| Crystal | Space group | System | Method | Remark | Result | observed |
|---|---|---|---|---|---|---|
| BN | F-43m | - | DFT-HSE06 | - | unit-cell edge length a 3.596 angstrom | a = 3.615 Å (zincblende, 298 K) |
| Sc3Pd4Zn4 | Immm | - | DFT-r2SCAN | - | number of electrons in occupied 3d states per Sc atom 1.8; mean energy of the filled scandium 3d states measured from the Fermi level -2.15 eV; number of electrons in occupied 4d states per Pd atom 9.5; mean energy of the filled palladium 4d states measured from the Fermi level -3.51 eV; number of electrons in occupied 3d states per Zn atom 10; mean energy of the filled zinc 3d states measured from the Fermi level -7.41 eV | - |
| Cu₄Mg₃Sc₂ | P3̄m1, no. 164 | - | DFT-r2SCAN | - | 400–700 nm absorption cross section per volume of a sphere in water in the small-particle limit 26 μm²/μm³; 700–1350 nm absorption cross section per volume of a sphere in water in the small-particle limit 5.3 μm²/μm³ | - |
| Al₃In₉Ru₄ | P1, no. 1 | - | DFT-PBEsol | - | polycrystalline shear modulus in the Voigt-Reuss-Hill approximation 54.80 GPa; Young's modulus E in the Hill approximation 139.0 GPa; max. Γ phonon freq. (computed cell) 358.8 1/cm; formation energy referenced to the P42/mnm phases of RuIn₃ and RuAl₃ 25.13 meV per atom; ν (Hill average) 0.269; aggregate compressional wave velocity VP 4.763 km s⁻¹ | - |
| Ag3Ga6Al | P-3m1 | - | DFT-r2SCAN | - | Ag 4d projected DOS at the Fermi level (states/eV per Ag atom) 0.055; Ga 4s projected DOS at the Fermi level (states/eV per Ga atom) 0.092; Ga 4p projected DOS at the Fermi level (states/eV per Ga atom) 0.24; Al 3p projected DOS at the Fermi level (states/eV per Al atom) 0.16 | - |
| rock-salt ScS | Fm-3m | dilute Mn solute | DFT-r2SCAN | it replaces Sc; with a chemical potential of -0.95 eV for the replaced atom | heat of solution with respect to the pure elemental solute 1.23 eV | - |
| BaGa₂Zn₂ | I4/mmm, no. 139 | - | DFT-r2SCAN | - | volume per atom 22.0 A^3/atom | - |
| CuFeNi₂ | I4/mmm, no. 139 | - | DFT-r2SCAN | - | 400–700 nm absorption cross section per volume of a sphere in water in the small-particle limit 12 μm²/μm³; 700–1350 nm absorption cross section per volume of a sphere in water in the small-particle limit 4.9 μm²/μm³ | - |
| MgMnTe₂ | P4̄m2, no. 115 | - | r2SCANh | - | largest site-resolved magnetic moment 4.48 μB; spontaneous magnetization 0.00 T; min(E_non-FM) − EFM -35 meV per magnetic atom | - |
| Ba₃Ga₂O₆ | I4/mmm, no. 139 | - | DFT-r2SCAN | - | shortest Ga–O distance 1.87 angstrom; shortest Ba–O distance 2.74 angstrom | - |
| AlCuNiZr | P3̄m1, no. 164 | - | DFT-PBEsol | - | volume per atom 14.6 A^3/atom | - |
| digallium pentatelluride | I4/m, no. 87 | [001] axis strained uniaxially by +1.2% | DFT-PBEsol | doubtful | average ε∞ 17.08; mean long-wavelength refractive index 4.133 | - |
| C₃FLa₂NaO₉ | P6̄m2, no. 187 | at a temperature of 300 K | DFT-r2SCAN | - | κL 2.5 W m⁻¹ K⁻¹; isotopically pure lattice thermal conductivity 2.5 W m⁻¹ K⁻¹; lattice thermal conductivity of a polycrystal with 100 nm grains 2.1 W m⁻¹ K⁻¹; phononic thermal diffusivity 1.1 mm²/s; volumetric heat capacity at constant volume 2.25 MJ/(m³ K) | - |
| AgAuZn₆ | P6̄m2, no. 187 | - | DFT-r2SCAN | - | CIELAB lightness L* 86; colour parameter a* -3; b* coordinate in CIELAB colour space -5; CIELAB chroma C* 6 | - |
| NaNiAsO4 | R-3 | neutral O vacancy, O-rich | DFT-r2SCAN | - | formation enthalpy 2.40 eV | - |
| CuGaZr | Imm2, no. 44 | - | DFT-r2SCAN | - | elastic shear modulus 78.2 GPa; Young's modulus of elasticity 196 GPa; Poisson's coefficient ν 0.25; mass density 7.59 g/cm3; B 131 GPa; Ranganathan–Ostoja-Starzewski anisotropy index 0.17 | - |
| AgAsO₆Se | P312, no. 149 | positive charge carriers (holes) | HSE06 + spin-orbit coupling | - | S (900 K, doping 1e+18 cm⁻³) 844 μV K⁻¹; S (900 K, doping 1e+19 cm⁻³) 645 μV K⁻¹; S (900 K, doping 1e+20 cm⁻³) 447 μV K⁻¹; S (900 K, doping 1e+21 cm⁻³) 249 μV K⁻¹ | - |
| LaPtSn₂ | Immm, no. 71 | - | DFT-r2SCAN | - | unscreened Drude plasma frequency ħω_p 3.39 eV; minimum Drude plasma frequency over polarization directions 2.45 eV; ħω of the lowest plasmon 13.37 eV; solar absorptivity of the opaque material 48 %; visible transmittance T_vis at a film thickness of 10 nm 24 %; width of the energy range where the principal components of Re ε differ in sign 0.00 eV | - |
| CSnYZr | P6̄m2, no. 187 | - | DFT-r2SCAN | - | basal-plane ρe-ph at 300 K 18.91 micro-ohm cm; ρc (phonon-limited, 300 K) 175.3 micro-ohm cm; electron-phonon coupling constant λ 0.314; mean free path of electrons at 300 K 8.610 nm | - |
| Ag₂SiTe₄Zn | I4̄2m, no. 121 | - | DFT-r2SCAN | - | lowest zone-centre optic mode frequency (negative when imaginary) 36.37 1/cm | - |
| GeLa₂S | I4₁/amd, no. 141 | (100) facet | DFT-r2SCAN | - | surface energy 0.66 J m⁻² | - |
| O₃VY | C2/c, no. 15 | - | r2SCAN+U | - | largest local spin moment inside an integration sphere 1.48 μB; relative energy of the lowest-lying non-altermagnetic spin structure (lowest altermagnet taken as zero) -6.1 meV per magnetic atom | O3VY (low-temperature perovskite phase (below 75 K), Pnma): ordered moment = 1.72 μB (single crystal, for V, neutron diffraction magnetic refinement) |
| Fe₂IrNb | P4/mmm, no. 123 | - | DFT-r2SCAN | - | DOS(EF) 0.64 per eV per atom | - |
| Al₄Au₄Ba₃ | Cmcm, no. 63 | - | DFT-r2SCAN | - | number of electrons in occupied 5p states per Ba atom 6.0; mean energy of the filled barium 5p states measured from the Fermi level -14.11 eV; number of electrons in occupied 5d states per Au atom 9.7; mean energy of the filled gold 5d states measured from the Fermi level -5.10 eV; number of electrons in occupied 3p states per Al atom 2.7; mean energy of the filled aluminum 3p states measured from the Fermi level -2.99 eV | - |